Calculated properties

Within HSE06, antimony trisulfide (Sb2S3) (R-3m) is found to have a calculated direct gap E_g,dir of 0.555 eV. As measured, Sb2S3 (Pnma) has a smallest direct gap of 1.72 eV (single crystal, optical absorption).

Within PBEsol, Ge1 Pt1 Zr1 (F-43m) (-1% equibiaxial strain in (111)) is found to have a calculated direct gap E_g,dir of 1.813 eV.

Within r2SCAN, H1 Se1 Y1 (P-6m2) (+2.4% [11-20] uniaxial strain, lateral dimensions fixed) is found to have a calculated direct gap E_g,dir of 2.212 eV.

Within GW (G0W0 from PBE), periclase (magnesium oxide) (-1% equibiaxial strain in (111)) is found to have a calculated direct gap E_g,dir of 7.342 eV. As measured, unstrained MgO (Fm-3m) has a band gap of 7.8 eV.